manganese orthoborate in Pnnm | PBEsol+U | high-frequency dielectric constant ε∞: 3.66 | ε0 − ε∞: 7.05 | refractive index n: 1.91 | linear birefringence: 0.034 | sub-bandgap reflectance: 0.098 | electronic polarisability: 12.9 Å³ per formula unit [measured: refractive index = 1.792 (at 589 nm, least principal value)]
Rb2NaMnF6 in I4/mmm | r2SCAN+U and HSE06 | high-frequency dielectric constant ε∞: 2.15 | ε0 − ε∞: 3.88 | refractive index n: 1.47 | linear birefringence: 0.033 | sub-bandgap reflectance: 0.036 | electronic polarisability: 9.94 Å³ per formula unit
GaSe2 in P1 | r2SCAN and r2SCAN+rVV10 | high-frequency dielectric constant ε∞: 8.57 | ε0 − ε∞: 3.92 | refractive index n: 2.93 | linear birefringence: 0.945 | sub-bandgap reflectance: 0.241 | electronic polarisability: 12.7 Å³ per formula unit
CaMnO2 in R-3m | HSE06 | high-frequency dielectric constant ε∞: 3.86 | refractive index n: 1.96 | linear birefringence: 0.022 | sub-bandgap reflectance: 0.106 | electronic polarisability: 5.72 Å³ per formula unit
manganese uranate in Imma | r2SCAN+U and HSE06 | high-frequency dielectric constant ε∞: 5.05 | ε0 − ε∞: 10.9 | refractive index n: 2.25 | linear birefringence: 0.278 | sub-bandgap reflectance: 0.147 | electronic polarisability: 10.7 Å³ per formula unit
Li3LaTi2Ta2O12 in Pn-3 | HSE06 | high-frequency dielectric constant ε∞: 4.96 | lowest optical phonon frequency ω_opt(Γ): 35 cm-1 | highest zone-centre phonon wavenumber with the longitudinal-optical (LO) correction: 879 cm-1
Li2B2Se5 in C2/c | HSE06 | high-frequency dielectric constant ε∞: 6.25 | refractive index n: 2.50 | linear birefringence: 0.294 | sub-bandgap reflectance: 0.184 | electronic polarisability: 25.4 Å³ per formula unit
fluckite (CaMn(HAsO₄)₂·2H₂O) | HSE06 | high-frequency dielectric constant ε∞: 2.64 | refractive index n: 1.63 | linear birefringence: 0.030 | sub-bandgap reflectance: 0.057 | electronic polarisability: 18.1 Å³ per formula unit [measured: refractive index = 1.618 (fluckite, at 589 nm, least principal value)]
TaNbVO₆ in P3̄1c | r2SCAN+U and HSE06 | high-frequency dielectric constant ε∞: 7.25 | ε0 − ε∞: 164 | refractive index n: 2.69 | linear birefringence: 0.195 | sub-bandgap reflectance: 0.210 | electronic polarisability: 16.2 Å³ per formula unit
Mg3ZnO4 in Pm-3m | r2SCAN | high-frequency dielectric constant ε∞: 3.43 | lowest optical phonon frequency ω_opt(Γ): 190 cm-1 | highest zone-centre phonon wavenumber with the longitudinal-optical (LO) correction: 678 cm-1
CdInPS in R3m | r2SCAN and r2SCAN+rVV10 | high-frequency dielectric constant ε∞: 7.39 | ε0 − ε∞: 3.36 | refractive index n: 2.72 | linear birefringence: 0.079 | sub-bandgap reflectance: 0.214 | electronic polarisability: 16.4 Å³ per formula unit
Li₂Sc₂CO₂ in R3̄m | PBEsol | high-frequency dielectric constant ε∞: 10.38 | lowest optical phonon frequency ω_opt(Γ): 175 cm-1 | highest zone-centre phonon wavenumber with the longitudinal-optical (LO) correction: 702 cm-1 | birefringence in the static limit: 3.85 | lowest polar phonon frequency: 175 cm-1
Ni₂PdO₄ in Cmmm | r2SCAN+U and HSE06 | high-frequency dielectric constant ε∞: 5.61 | ε0 − ε∞: 4.38 | refractive index n: 2.37 | linear birefringence: 0.566 | sub-bandgap reflectance: 0.165 | electronic polarisability: 10.8 Å³ per formula unit
CaZr4(PO4)6 in R-3 | HSE06 | high-frequency dielectric constant ε∞: 2.74 | refractive index n: 1.65 | linear birefringence: 0.003 | sub-bandgap reflectance: 0.061 | electronic polarisability: 44.9 Å³ per formula unit
pyrochlore-type Pd₂In₂O₇ | HSE06 | high-frequency dielectric constant ε∞: 7.19 | refractive index n: 2.68 | linear birefringence: 0.000 | sub-bandgap reflectance: 0.209 | electronic polarisability: 19.8 Å³ per formula unit
AgC₃O₂N₄H₃ in P1̄ | HSE06 | high-frequency dielectric constant ε∞: 2.89 | refractive index n: 1.70 | linear birefringence: 0.208 | sub-bandgap reflectance: 0.067 | electronic polarisability: 12.2 Å³ per formula unit
cubic calcium metatantalate | r2SCAN (remark: has imaginary modes) | high-frequency dielectric constant ε∞: 4.90 | refractive index n: 2.21 | linear birefringence: 0.000 | sub-bandgap reflectance: 0.143 | electronic polarisability: 15.9 Å³ per formula unit | frequency of the highest polar LO mode: 889 cm-1
germanium monoxide in Pbcm | r2SCAN and r2SCAN+rVV10 (remark: has imaginary modes) | high-frequency dielectric constant ε∞: 5.62 | refractive index n: 2.37 | linear birefringence: 0.236 | sub-bandgap reflectance: 0.165 | electronic polarisability: 4.30 Å³ per formula unit | frequency of the highest polar LO mode: 671 cm-1 [measured: GeO (amorphous): refractive index = 1.78]
Cu₄ZrSe₄ in I4̄2m | HSE06 | high-frequency dielectric constant ε∞: 7.37 | refractive index n: 2.71 | linear birefringence: 0.006 | sub-bandgap reflectance: 0.213 | electronic polarisability: 30.4 Å³ per formula unit
AlBS₃ in Cmc2₁ | HSE06 | high-frequency dielectric constant ε∞: 5.40 | refractive index n: 2.32 | linear birefringence: 0.311 | sub-bandgap reflectance: 0.159 | electronic polarisability: 11.8 Å³ per formula unit
gold(I) cyanide in P6mm | r2SCAN and r2SCAN+rVV10 | high-frequency dielectric constant ε∞: 6.27 | ε0 − ε∞: 0.52 | refractive index n: 2.50 | linear birefringence: 0.010 | sub-bandgap reflectance: 0.184 | electronic polarisability: 7.39 Å³ per formula unit
NaBa₃SbO₆ in R3̄c | r2SCAN | high-frequency dielectric constant ε∞: 3.66 | ε0 − ε∞: 10.3 | refractive index n: 1.91 | linear birefringence: 0.043 | sub-bandgap reflectance: 0.098 | electronic polarisability: 20.5 Å³ per formula unit
Ca4Ti3O10 in Pbca | HSE06 | high-frequency dielectric constant ε∞: 4.59 | refractive index n: 2.14 | linear birefringence: 0.018 | sub-bandgap reflectance: 0.132 | electronic polarisability: 25.8 Å³ per formula unit
USb₂O₆ in C2/m | HSE06 | high-frequency dielectric constant ε∞: 4.73 | refractive index n: 2.18 | linear birefringence: 0.177 | sub-bandgap reflectance: 0.137 | electronic polarisability: 17.5 Å³ per formula unit